Calculated properties

Calculations on HfSe₃ in P2₁/m, no. 11 with rev-vdW-DF2 yield a formation energy of -1.06 eV/atom.

Calculations on InRb in P4/nmm, no. 129 with r2SCAN+rVV10 yield a volume of 45.2 Å³/atom.

With r2SCAN+D3(BJ), we obtain for Ga₂MgSe₄ in P-42m, no. 111 a computed band gap of 1.78 eV. Experiment gives Ga2MgSe4 (defect chalcopyrite-like, tetragonal, I-4) a band gap of 2.96 eV (powder, 300 K, UV-Vis-NIR diffuse reflectance).

With r2SCAN+rVV10, we obtain for GeAs₄Te₇ in P-3m1, no. 164 a shear modulus of 25.9 GPa, a Young's modulus of 63.1 GPa, a Poisson ratio of 0.22, a density of 6.30 g/cm³, a hydrostatic bulk modulus of 33.4 GPa and a universal anisotropy index of 1.9.

With HSE06, we obtain for As_Si in orthorhombic SiSe₂ a transition level above valence band (+1/0) of 0.86 eV, a transition level below conduction band (+1/0) of 1.84 eV, a transition level above valence band (0/-1) of 1.55 eV and a transition level below conduction band (0/-1) of 1.16 eV.

With r2SCAN, we obtain for ordered Hf₂.₅Ti₂.₅Ge₃ in Amm2, no. 38 a nearest neighbours (Ti–Ge) of 2.64 Å, a nearest neighbours (Ti–Ti) of 2.65 Å and a nearest neighbours (Hf–Ge) of 2.69 Å.

With PBEsol, we obtain for Nb₂SrBa₃O₉ in P-3m1, no. 164 (+1.2% equibiaxial strain in (0001)) a volume of 15.6 Å³/atom. When unstrained Nb2SrBa3O9 (P63/mmc) is measured, the volume is 16.33 Å³/atom (diffraction).

With r2SCAN+U, we obtain for NiAg₂F₈ in P2₁/c, no. 14 a Curie Weiss temperature of -15 K.

Calculations on a (001)-oriented Ni₃Mo₂O₁₁Te surface in C2/m, no. 12 (outermost layer 2 O, subsurface O, from the bulk band edges) with r2SCAN+U yield a surface electron affinity of 4.83 eV.

With r2SCAN+rVV10 with HSE06 band edges, we obtain for the Mo(110)/In₂O₃(0001) (corundum type) interface an electron barrier of -1.29 eV.

Calculations on AlAgSeS in I2₁2₁2₁, no. 24 with HSE06 yield a computed band gap of 2.67 eV.

Calculations on RhY₂ in Pnma, no. 62 with r2SCAN yield a mean Bader charge (Y) of 1.37 e and a mean Bader charge (Rh) of -2.75 e.

Calculations on C10H10O2S2 in C2/c (+0.75% biaxial strain in the (010) plane) with PET-OMAD-S+D3(BJ) (machine-learned potential) yield a volume of 9.8 Å³/atom. As measured, unstrained C10H10O2S2 (C2/c) has a volume of 10.54 Å³/atom (153 K, diffraction).

Calculations on SnBSe3 in P1 with r2SCAN+rVV10 and r2SCAN yield a mean longitudinal polar phonon of 15 meV.

Calculations on Al₂SrSiO₆ in C2/c, no. 15 with r2SCAN yield an electronic permittivity of 2.70, an ionic permittivity of 5.24, a refractive index of 1.64, a birefringence of 0.042, a reflectance below the gap of 0.059 and an electronic polarisability of 11.3 Å³ per formula unit.

With r2SCAN+U, we obtain for CuSc3O5 in C2/c a volume of 11.8 Å³/atom.

With r2SCAN+rVV10, we obtain for C7H5O2Cl in P21 an electrons per atom (filled shells, Cl 3p) of 5.1 and a band centre from the valence band top (filled shells, Cl 3p) of -3.19 eV.

Calculations on a (0001)-oriented Fe₃Hf₂Si surface in P6₃/mmc, no. 194 with r2SCAN+rVV10 yield a work function of 3.77 eV.

With r2SCAN+rVV10, we obtain for CuBS₂(103) covered by Sb(0001) a shortest distance across of 2.58 Å and an interface dipole of -0.43 eV.

With r2SCAN, we obtain for ZnSe in R3m a volume of 22.8 Å³/atom. Measurements on ZnSe (F-43m) find a volume of 22.76 Å³/atom (diffraction).

Calculations on NiPrGe in Pnma, no. 62 with r2SCAN yield a volume of 19.4 Å³/atom.

With r2SCAN+rVV10, we obtain for a (112)-oriented W₇Ta surface in P4/mmm, no. 123 a work function of 4.91 eV.

Calculations on NiGdSi₂ in Cmcm, no. 63 with r2SCAN yield a resistivity times mean free path along worst axis of 24.0 ×10⁻¹⁶ Ω m².

With r2SCAN, we obtain for Cr₂BaP₂ in I4/mmm, no. 139 a colour CIELAB (L*) of 64, a colour CIELAB (b*) of 2 and a colour CIELAB (C*) of 4.

With r2SCAN+rVV10 with HSE06 band edges, we obtain for ZnCN₂(100) deposited on MnPS₃(001) a valence offset (film less substrate) of 1.24 eV and a conduction offset (film less substrate) of 3.17 eV.

With BLYP, we obtain for Cr2O3 in R-3c an elastic constant C33 of 310 GPa, an elastic constant C44 of 134 GPa and an elastic constant C66 of 93.7 GPa. In the lab, Cr2O3 (R-3c) shows a C33 of 362 GPa (single crystal) and a C44 of 159 GPa (eskolaite, 298 K).

With r2SCAN+rVV10, we obtain for the (11-20) surface of HgInAsSe in R3m (ending in HgInAsSe over HgInAsSe) an outer atoms move out from slab middle (In) of -0.52 Å, an outer atoms move out from slab middle (As) of 0.31 Å, an outer atoms move out from slab middle (Se) of 0.18 Å and an outer atoms move out from slab middle (Hg) of -0.58 Å.

With r2SCAN with HSE06's shift, we obtain for non-crystalline As₁₁Te₈₉ (remark: a learned potential made the glass) a refractive index at 1550 nm of 4.960.

Calculations on NbCrSe₄S in P2₁/m, no. 11 with r2SCAN+rVV10 yield a nearest neighbours (Se–Se) of 2.37 Å, a nearest neighbours (Cr–S) of 2.42 Å, a nearest neighbours (Cr–Se) of 2.49 Å and a nearest neighbours (Nb–S) of 2.53 Å.

With r2SCAN, we obtain for VTi₂C₃ in P-3m1, no. 164 a formation energy of -0.90 eV/atom.

Calculations on TaSbO₅ in P4/nmm, no. 129 with vdW-DF2 yield a mean electron effective mass of 0.43 m_e.

With r2SCAN, we obtain for Sc₃CSeF in P2₁/m, no. 11 a reflectance (450 nm) of 29 %, a reflectance (550 nm) of 30 %, a reflectance (633 nm) of 25 % and a reflectance (650 nm) of 25 %.